{"formula": "barium metatantalate (001)", "sg": "Pmma, orthorhombic", "case": "terminated by 2 O, with Ta2O2 beneath, from the bulk band edges", "xc": "r2SCAN meta-GGA", "E_vac − E_CBM [eV]": 3.62}
{"formula": "SiGeS4", "sg": "P2_1, monoclinic", "xc": "HSE06+D3(BJ)", "atomic volume [Å³/atom]": 22.5}
{"formula": "Ba2MgAgAl4", "sg": "C2/m, monoclinic", "xc": "r2SCAN meta-GGA", "polycrystalline transverse sound velocity [km/s]": 2.537, "Debye temperature from elastic constants [K]": 274.4}
{"formula": "VRhGa", "sg": "P6_3/mmc, hexagonal", "xc": "r2SCAN meta-GGA", "imaginary dielectric function ε2 (interband only) at 0.5 eV": 43, "imaginary dielectric function ε2 (interband only) at 0.75 eV": 57, "imaginary dielectric function ε2 (interband only) at 1 eV": 43, "imaginary dielectric function ε2 (interband only) at 1.25 eV": 44, "imaginary dielectric function ε2 (interband only) at 1.5 eV": 35, "imaginary dielectric function ε2 (interband only) at 2 eV": 32}
{"formula": "MnWO4", "sg": "P21/c", "xc": "r2SCAN+U", "atomic volume [Å³/atom]": 11.7, "measured": "MnWO4 (P2/c): volume 11.58 Å³/atom (diffraction)"}
{"formula": "KNa2TlCl6", "sg": "R3", "xc": "HSE06 hybrid DFT", "calculated minimum direct band gap [eV]": 3.77, "calculated Eg^SOC [eV]": 3.73, "calculated spin-orbit-corrected direct band-gap energy [eV]": 3.75}
{"formula": "γ-eucryptite (LiAlSiO4)", "sg": "Pc", "xc": "r2SCAN meta-GGA", "me* (DOS) [m0]": 0.50, "conduction-band effective DOS at 300 K [cm⁻³]": 8.9e+18, "energy separation to the next conduction band [eV]": 2.22, "effective mass of holes [m0]": 6.8, "density-of-states mass md* for holes [m0]": 8.4, "effective density of states in the valence band at 300 K [cm⁻³]": 6.1e+20}
{"formula": "Mg4Cu3", "sg": "I4/mmm, tetragonal", "xc": "r2SCAN meta-GGA", "electronic density of states at the Fermi level N(EF) [per eV per atom]": 0.28}
{"formula": "LaMgSi2", "sg": "I4_1/amd, tetragonal", "xc": "r2SCAN meta-GGA", "La RMS displacement per axis at 298 K [Å]": 0.074, "Mg RMS displacement per axis at 298 K [Å]": 0.096, "Si RMS displacement per axis at 298 K [Å]": 0.083}
{"formula": "Cs3Ba2USe6", "sg": "C2/m, monoclinic", "xc": "r2SCAN+rVV10", "magnetization M [μB per atom]": 0.00}
{"formula": "KInTe2 (10-14)", "sg": "R-3m, rhombohedral", "xc": "r2SCAN+rVV10", "surface ionization energy [eV]": 4.69}
{"formula": "TlIn3S5", "sg": "C2/m, monoclinic", "xc": "r2SCAN meta-GGA", "rms displacement of S along the a axis at 298 K [Å]": 0.129, "u_rms(S) along b at 298 K [Å]": 0.117, "rms vibrational amplitude of sulfur in the c direction at 298 K [Å]": 0.114}
{"formula": "CuMnNpS4", "sg": "Imma, orthorhombic", "xc": "r2SCAN meta-GGA", "distance between the nearest copper and sulfur atoms [Å]": 2.33, "distance between the nearest manganese and sulfur atoms [Å]": 2.43, "distance between the nearest neptunium and sulfur atoms [Å]": 2.63}
{"formula": "Ba4Bi2O", "sg": "I4mm, tetragonal", "xc": "r2SCAN meta-GGA", "ordinary index of refraction no (E ⊥ c)": 3.007, "n (E ∥ c)": 2.902}
{"formula": "TlZnB5O10", "sg": "Ibam", "xc": "r2SCAN meta-GGA", "bulk modulus B [GPa]": 119}
{"formula": "CaHfCl6", "sg": "R-3", "xc": "r2SCAN meta-GGA", "bulk modulus B [GPa]": 19}